Calculated properties

crystal  symmetry  system  method  theoretical band gap [eV]  expt.
BaBi₇Ti₆O₂₄  P1, No. 1  -  HSE06 hybrid DFT  0.9  -
Mg₅Ta₃N₈  R3̄m, No. 166  -  r2SCAN meta-GGA  0.0  -
In2CuMnS4  Pmm2  -  DFT (PBEsol)  0.0  -
Ag₂MgF₄  I4/mmm, No. 139  -  HSE06 hybrid DFT  3.4  -
HfNbSnC  P3̄m1, No. 164  -  r2SCAN meta-GGA  0.0  -
trititanium aluminide  P6₃/mmc, No. 194  +2.4% biaxial strain in the (10-10) plane  optB88-vdW  0.0  unstrained Ti3Al (P63/mmc): band gap 0 eV (metallic, no gap)
Ba₃SeO₆  C2/m, No. 12  -  HSE06 hybrid DFT  4.6  -
Na₂CdGe₂S₆  Cc, No. 9  on the r2SCAN structure  G₀W₀@HSE06  4.3  -
Ta₂V₀.₀₈₃Mg₀.₉₁₇O₆  P4₂/mnm, No. 136  random solid solution  HSE06 hybrid DFT  1.6  -
LaPd₀.₅Y₀.₅O₃  Pnma, No. 62  random solid solution  HSE06 hybrid DFT  1.4  -
tin niobate  C2/c, No. 15  on the r2SCAN structure  B3LYP  3.0  band gap 2.3 eV
Cu₅SiSb  P4/mmm, No. 123  -  r2SCAN meta-GGA  0.0  -